| formula | symmetry | functional | remark | result | expt. |
|---|---|---|---|---|---|
| EuEr2S4 | No. 62 | r2SCAN | 4f levels left out; 4f moments left out | dE_g/dP -22.9 meV/GPa; calculated band-gap deformation potential dE_g/d ln V 1.48 eV; calculated V(∂E_g^dir/∂V) 1.48 eV; relative change in magnetic moment per unit volumetric strain, (dM/M)/(dV/V) 0.03; hydrostatic bulk modulus 64.8 GPa | - |
| C12H12CuN2O6 | Cc | r2SCAN+rVV10 | - | dE_g/dP -3.3 meV/GPa; calculated band-gap deformation potential dE_g/d ln V 0.07 eV; calculated V(∂E_g^dir/∂V) -0.12 eV; hydrostatic bulk modulus 22.5 GPa | - |
| V2O3F3 | No. 1 | r2SCAN+U | - | dE_g/dP -51.0 meV/GPa; calculated band-gap deformation potential dE_g/d ln V 1.17 eV; calculated V(∂E_g^dir/∂V) 1.20 eV; relative change in magnetic moment per unit volumetric strain, (dM/M)/(dV/V) 0.22; hydrostatic bulk modulus 23.0 GPa | - |
| Sr3CoRu2O9 | No. 164 | r2SCAN+U | - | dE_g/dP -14.5 meV/GPa; calculated band-gap deformation potential dE_g/d ln V 2.32 eV; calculated V(∂E_g^dir/∂V) 1.30 eV; relative change in magnetic moment per unit volumetric strain, (dM/M)/(dV/V) 0.21; hydrostatic bulk modulus 160 GPa | - |
| rocksalt SrTe | No. 225 | r2SCAN+rVV10 | - | dE_g/dP -69.1 meV/GPa; calculated band-gap deformation potential dE_g/d ln V 2.53 eV; calculated V(∂E_g^dir/∂V) 1.82 eV; hydrostatic bulk modulus 36.7 GPa | bulk modulus 40 GPa (powder, high-pressure X-ray diffraction) |
| NaDy(SO4)2·H2O | No. 152 | r2SCAN | 4f levels left out | dE_g/dP 77.2 meV/GPa; calculated band-gap deformation potential dE_g/d ln V -4.97 eV; calculated V(∂E_g^dir/∂V) -5.00 eV; hydrostatic bulk modulus 64.4 GPa | - |
| AgCuF6 | No. 149 | r2SCAN | - | dE_g/dP 8.8 meV/GPa; calculated band-gap deformation potential dE_g/d ln V -0.65 eV; calculated V(∂E_g^dir/∂V) 0.04 eV; relative change in magnetic moment per unit volumetric strain, (dM/M)/(dV/V) -0.34; hydrostatic bulk modulus 73.7 GPa | - |
| SbBO3 | No. 2 | r2SCAN+rVV10 | - | dE_g/dP -136 meV/GPa; calculated band-gap deformation potential dE_g/d ln V 3.72 eV; calculated V(∂E_g^dir/∂V) 4.96 eV; hydrostatic bulk modulus 27.3 GPa | - |
| BiScTeO6 | P-31c | r2SCAN | - | dE_g/dP -4.1 meV/GPa; calculated band-gap deformation potential dE_g/d ln V 0.55 eV; calculated V(∂E_g^dir/∂V) 0.55 eV; hydrostatic bulk modulus 133 GPa | - |
| K2MgZn2Se4 | No. 12 | r2SCAN+rVV10 | - | dE_g/dP 64.2 meV/GPa; calculated band-gap deformation potential dE_g/d ln V -2.15 eV; calculated V(∂E_g^dir/∂V) -1.69 eV; hydrostatic bulk modulus 33.5 GPa | - |
| Rb2LiVCl6 | C2/m | r2SCAN+U | - | dE_g/dP -23.2 meV/GPa; calculated band-gap deformation potential dE_g/d ln V 0.52 eV; calculated V(∂E_g^dir/∂V) 0.43 eV; relative change in magnetic moment per unit volumetric strain, (dM/M)/(dV/V) 0.05; hydrostatic bulk modulus 22.2 GPa | - |
| SrCo3(CO3)4 | No. 146 | r2SCAN+U | - | dE_g/dP 7.9 meV/GPa; calculated band-gap deformation potential dE_g/d ln V -0.83 eV; relative change in magnetic moment per unit volumetric strain, (dM/M)/(dV/V) 0.02; hydrostatic bulk modulus 105 GPa | - |